Calculated properties

C14H12O8S4 (P-1, No. 2) / r²SCAN+rVV10 / shear modulus G 7.1 GPa / Young's modulus (Y) 18.2 GPa / Poisson's ratio 0.28 / ρ_calc 1.76 g/cm3 / bulk modulus of elasticity 11.8 GPa / universal anisotropy factor AU 4.0
ordered In0.5Al0.5Sb (I-42d, No. 122), V_Sb center / hybrid DFT (HSE06) / (+/3+) CTL above the VBM 0.04 eV / (+/3+) CTL below the CBM 1.29 eV / (-/+) CTL above the VBM 0.75 eV / (-/+) CTL below the CBM 0.58 eV / (3-/-) CTL above the VBM 1.19 eV / (3-/-) CTL below the CBM 0.14 eV
CaAu5Zn (I-4m2) / DFT (r2SCAN) / Ca 3d partial density of states at the Fermi level per eV per Ca atom 0.33 / Au 5d partial density of states at the Fermi level per eV per Au atom 0.079 / Zn 3d partial density of states at the Fermi level per eV per Zn atom 0.006
BiSc3N2 (P6_3/mmc, No. 194) / DFT (r2SCAN) / CIE 1976 lightness 77 / a* (CIELAB colour) -2 / b* coordinate in CIELAB colour space 18 / chroma (C*ab) 18
Ti4CN3 (P2/c, No. 13) / DFT (r2SCAN) / ε2 at 0.5 eV excluding the intraband (Drude) term 128 / ε2 at 0.75 eV excluding the intraband (Drude) term 44 / ε2 at 1 eV excluding the intraband (Drude) term 17 / ε2 at 1.25 eV excluding the intraband (Drude) term 8.1 / ε2 at 1.5 eV excluding the intraband (Drude) term 4.4 / ε2 at 2 eV excluding the intraband (Drude) term 2.5
Nb2CuCS2 (P3m1, No. 156), -1% biaxial strain in the (11-20) plane / PET-OMat-S (machine-learned potential) / lowest optical phonon frequency at Γ (imaginary shown as negative) 84.61 cm^-1
Zr0.51Si0.29N0.2 glass / DFT (r2SCAN) (remark: a learned potential made the glass; this method failed its lab check) / total thermal conductivity λ at T = 100 K 1.37 W/m-K / total thermal conductivity λ at T = 150 K 1.93 W/m-K / total thermal conductivity λ at T = 200 K 2.45 W/m-K / total thermal conductivity λ at T = 250 K 2.95 W/m-K / total thermal conductivity λ at T = 400 K 4.43 W/m-K / total thermal conductivity λ at T = 500 K 5.42 W/m-K
SrGaS3 (Pbca, No. 61) / DFT (r2SCAN) / ρ_calc 3.58 g/cm3 / energy relative to competing phases 27 meV/atom / E_coh per atom 4.13 eV atom⁻¹
Nb5B2Sb (I4/mcm) / DFT (r2SCAN) / average imaginary part of the interband relative permittivity (800–2500 nm) 41
CaTiF6 (calcium hexafluorotitanate) (Fm-3m, No. 225), +1% biaxial strain in the (001) plane / DFT-PBEsol / mean atomic volume 17.7 Å^3/atom [observed: unstrained CaTiF6 (R-3m): volume = 16.99 Å³/atom (diffraction)]
LiBa4Ga5Se12 (P-421c) / B3LYP / lattice parameter a 14.010 Å / c-axis length 6.651 Å [observed: a = 13.591, c = 6.515 Å (93 K, diffraction)]
LaCu4Ga (Cmmm, No. 65) / DFT (r2SCAN) (remark: metallic, and in good metals electrons carry most of the heat) / κe (Wiedemann–Franz, 300 K) 37 W/m-K / B/G ratio 2.52 / speed of sound (longitudinal) 4.52 km/s / transverse wave speed cT 2.30 km/s / average sound speed v_avg 2.58 km/s / θ_Debye 304 K / amorphous limit of the lattice thermal conductivity 0.80 W/m-K
GaN (gallium nitride), P_N–Al_Ga complex / hybrid DFT (HSE06) / magnetic moment (q = +1) 1 Bohr magnetons / magnetic moment (q = 0) 0 Bohr magnetons
Co3V(PO4)4 (Pm) / r²SCAN+U / mh at 3° to the (001) plane normal 5.1 m_e / effective hole mass along a direction 3° from the a axis 50 m_e
samarium aluminate perovskite / vdW-DF3-opt2 / G (polycrystalline average) 118 GPa / tensile modulus (isotropic) 293 GPa / isotropic Poisson's ratio 0.244 / C11 298 GPa / C12 103 GPa / C13 114 GPa [observed: shear modulus = 123 GPa (perovskite, isotropic aggregate)]
RbCl2F (P4/mmm, No. 123) / DFT (LDA) / lowest optical phonon frequency at Γ (imaginary shown as negative) 46.51 cm^-1
Cu2AuF8 (P-1, No. 2), at 300 K / r²SCAN+rVV10 / intragranular κ_lat along the a axis (grain size 100 nm) 2.5 W/m-K / lattice contribution to the thermal conductivity along b within one grain of size 100 nm 2.6 W/m-K / lattice thermal conductivity κL of an individual 100 nm crystallite along the c axis 2.2 W/m-K
Rh4Pd5Si4 (I4/m, No. 87) / DFT (r2SCAN) / resistivity × MFP, worst axis 18.1 ×10⁻¹⁶ Ω m²
CeFe2TiO6 (P2_1/c, No. 14) / r²SCAN+U / mean atomic volume 11.6 Å^3/atom
SeO2 (Pmc21), +3% uniaxial strain along [010], other dimensions held / HSE06+D3 / calculated lowest direct band-gap energy E_dir 5.573 eV
LaCoSn5 (P4/mmm, No. 123) / DFT (r2SCAN) / density of states within about 0.2 eV of the Fermi energy 0.552 states/eV per atom / G_VRH 28.13 GPa / modulus of elasticity (Hill average) 74.50 GPa / C11 104.8 GPa / C12 63.13 GPa / C13 44.40 GPa
Ti3Pt4As4 (I-42m, No. 121) / DFT (r2SCAN) / electron band mass 0.81 m_e
LaPd2B2C (I4/mmm) / DFT (r2SCAN) / occupation n_5d per La atom 1.8 / band center ε_5d − EF of occupied La states -3.38 eV / occupation n_4f per La atom 0.2 / band center ε_4f − EF of occupied La states -2.57 eV / occupation n_4d per Pd atom 9.1 / band center ε_4d − EF of occupied Pd states -3.99 eV
P-3m1 Sc2C(0001) on C2/m Y2Si2O7(110) / r²SCAN+rVV10 / minimum interfacial distance 2.15 Å / interface dipole barrier 2.12 eV